| composition | volume of the conventional unit cell [Å³], experimental |
|---|---|
| Co2B (I4/mcm, 12 atoms per cell) | 106 |
| Mg5Pd2 (P63/mmc, Z = 4, diffraction) | 531.6 |
| MgInBr3 (Pnma, Z = 4, diffraction) | 573.8 |
| Ti3SnC2 (P63/mmc, 12 atoms per cell) | 158.8 |